Computed values

half-Heusler ZrPdSn was studied in an independent-particle absorption spectrum (r²SCAN+rVV10, shifted to HSE06's gap), where its maximum theoretical power conversion efficiency (PCE) of a solar absorber layer 30 nm thick equals 7.46 %, its calculated absorption onset relative to the band gap equals 0.79 eV, its birefringence at a wavelength of 589 nm equals 0.000 and its n(589 nm) equals 4.95. orthorhombic LuMoN3 [No. 40] was studied in DFT (r2SCAN), where its density equals 7.376 g/cm3, its avg. NN distance rNN equals 1.930 angstrom, its lattice constant a equals 3.680 angstrom, its cell parameter along the b axis equals 14.47 angstrom, its lattice parameter c equals 5.291 angstrom and its average nearest-neighbor distance at the 6-coordinate Lu site equals 2.352 angstrom. Within DFT (r2SCAN), PbFCl-type praseodymium oxide chloride (103) [No. 129] (Cl termination above PrO, from the bulk band edges) (remark: 4f levels left out) is found to have a surface electron affinity (EA) of 1.40 eV. monoclinic ordered Sc0.125Ga0.875N [No. 8] was studied in r²SCAN's harmonic phonons, and in part a learned potential's expansion of a structure that it relaxed and DFT didn't, where its zero-point renormalization of the band gap (r2SCAN phonons) equals -264 meV, its Eg(300 K) − Eg(static) with r2SCAN phonons equals -334 meV and its rate of band-gap change with temperature around 300 K, using r2SCAN lattice dynamics equals -0.441 meV/K. Within DFT (r2SCAN), monoclinic Ca3Ni4Ga2 [No. 12] is found to have a free-carrier plasma energy without interband screening of 4.08 eV, a lowest principal unscreened plasma frequency of 2.24 eV, a ħω of the lowest plasmon of 11.97 eV, a −Re(ε)/Im(ε) at a wavelength of 633 nm of 0.30, a solar energy absorption of an opaque layer of 40 % and a daylight transmittance of a 10 nm film of 35 %. Within DFT (r2SCAN), triclinic SrAuF5 [No. 2] (lattice parameters set to CaAuF5 values) is found to have a lowest zone-center optical phonon frequency (negative if imaginary) of -173.0 cm⁻¹, a mean high-frequency relative permittivity of 2.313 and a zero-frequency electronic refractive index (directional average) of 1.521. A sulfur antisite on the silicon site (SSi) in monoclinic GeSiS3 [No. 14] was studied in r²SCAN+rVV10 with HSE06 band edges, where its zero-phonon transition energy for electron capture by the q = -1 defect equals 1.30 eV, its relaxation energy for electron capture in charge state -1 equals 0.64 eV, its average phonon energy for electron capture in charge state -1 equals 35 meV, its classical energy barrier to non-radiative electron capture by the defect in charge state -1 equals 0.17 eV, its photoluminescence peak energy for radiative recombination of a conduction-band electron with the defect in charge state -1 equals 0.66 eV and its luminescence band width at 300 K for capture of an electron by the defect with charge -1 equals 0.46 eV. Measurements on Cu2GeSe3 (low-temperature modification) find a thermal conductivity of 2.4 W/(m K) (sample with excess chalcogen). monoclinic Cu2GeSe3 (copper germanium selenide) [No. 9] (T = 300 K) was studied in DFT (r2SCAN), where its a-axis phonon thermal conductivity κph equals 4.7 W/(m·K), its κL,b equals 4.4 W/(m·K) and its lattice thermal conductivity along [001] equals 4.5 W/(m·K). Experimentally, BeP2 (phase not stated) has a density of 2.49 g/cm³. monoclinic BeP2 (beryllium diphosphide) [No. 14] was studied in DFT (r2SCAN), where its distance to the convex hull equals 0.0 meV atom⁻¹, its energy of cohesion equals 3.92 eV/atom and its density equals 2.42 g/cm3. monoclinic TiNbI6 [No. 12] was studied in r²SCAN+U+rVV10 shifted to the HSE06 gap, where its long-wavelength limit of the optical refractive index n∞ equals 2.53, its high-frequency dielectric constant equals 6.41, its n(589 nm) equals 2.15, its long-wavelength refractive-index anisotropy equals 0.510, its birefringence at a wavelength of 589 nm equals 0.991 and its E_onset (direct absorption, α = 1/μm) equals 1.07 eV. Holes in triclinic Ca2Bi2O5 [No. 2] was studied in hybrid DFT (HSE06), where its Seebeck coefficient α for a doping density of 1e+18/cm³ at 600 K equals 735 μV/K, its Seebeck coefficient α for a doping density of 1e+19/cm³ at 600 K equals 537 μV/K, its Seebeck coefficient α for a doping density of 1e+20/cm³ at 600 K equals 338 μV/K and its Seebeck coefficient α for a doping density of 1e+21/cm³ at 600 K equals 139 μV/K. Within DFT (PBEsol), tetragonal YCuMnGe2 [No. 119] (ε_[110] = -0.75%, uniaxial) (remark: without LO-TO splitting) is found to have a highest optical phonon frequency at Γ of 271 cm⁻¹. As measured, Te (P3221) has a band gap of 0.33 eV. rhombohedral Te (tellurium) [No. 148] was studied in r²SCAN+rVV10, where its calculated spin-orbit-corrected direct band-gap energy equals 0.64 eV. Within r²SCAN+rVV10, CsRb3Mg2I8 [Pm] is found to have a cell volume per atom of 45.1 Å³/atom. Within r²SCAN+rVV10, orthorhombic CaPdBi2 [No. 63] is found to have an interband contribution to ε2 at 3 eV of 11 and an interband contribution to ε2 at 5 eV of 7.9. Within r²SCAN+U+rVV10, RbCo2PdBr8 [P-1] is found to have a magnetization M of 0.42 μB per atom.